First-principles data

formula & symmetry & system & experiment & method & remark & result \\
\hline
AgMg2GaSe4 & I-42m & at T = 300 K & - & r2SCAN+rVV10 & - & κL along a 2.5 W/(m K); κL,b 2.5 W/(m K); κph ∥ c 2.3 W/(m K) \\
Co2Cu2Ni & P-1 & P-1 ordered phase, 61% dissimilar pairs & - & EAM (force field) & - & transverse acoustic velocity vT in polycrystalline form 2.750 km/s; θD from elastic constants 407.7 K \\
Ta2MoTe6 & C2/m & - & - & r2SCAN+rVV10 & - & compression modulus 37 GPa \\
AgInF4 & P2_1/c & - & - & r²SCAN & - & K/μ 2.77; longitudinal elastic wave velocity (vl) 3.65 km/s; transverse acoustic velocity 1.80 km/s; average elastic wave velocity vm 2.02 km/s; Debye temperature θD 246 K; minimum lattice thermal conductivity 0.67 W/(m K) \\
MgLaCuP2 & P3m1 & (11-20) biaxial strain, ε∥ = -2.4%, ε⊥ = 0 & - & GGA-PBEsol & - & lowest optical phonon frequency at Γ (imaginary shown as negative) 110.9 cm^-1 \\
HfRh3Ge2 & P6_3/mmc & - & - & r²SCAN & - & shear modulus μ 76 GPa; tensile modulus 204 GPa \\
half-Heusler TbNiSb & - & - & - & r2SCAN shifted to the HSE06 gap & - & direct absorption coefficient at 589 nm 46 per μm; ideal solar cell efficiency η (thickness L = 0.5 μm, direct absorption) 4.9 % \\
HfMnSi & Pnma & - & - & r²SCAN & may be too low, without LO-TO splitting & maximum phonon frequency 400 cm^-1 \\
33R-silicon carbide & - & -1.2% (10-10) biaxial strain & - & Vashishta (force field) & - & E_strain 4.091 meV/atom; mean in-plane stress (negative in compression) -5.340 GPa \\
6H-zinc sulfide & - & Zn_S, 2b position, fractional coordinates 1/3, 2/3, 0.96 & - & r2SCAN with HSE06 band edges & further charges may be stable & unpaired-spin count for q = +2 0.00; unpaired-spin count for q = +1 1; unpaired-spin count for q = 0 0.00; unpaired-spin count for q = -1 1 \\
gadolinium orthoferrite (GdFeO3) & - & - & formation enthalpy -1370 kJ/mol (compiled experimental thermochemistry) & B3LYP & - & E_form -2.80 eV per atom \\
B-vanadium pentoxide & C2/c & - & V2O5 (Pmmn): bulk modulus 50 GPa & r²SCAN & - & compression modulus 134 GPa \\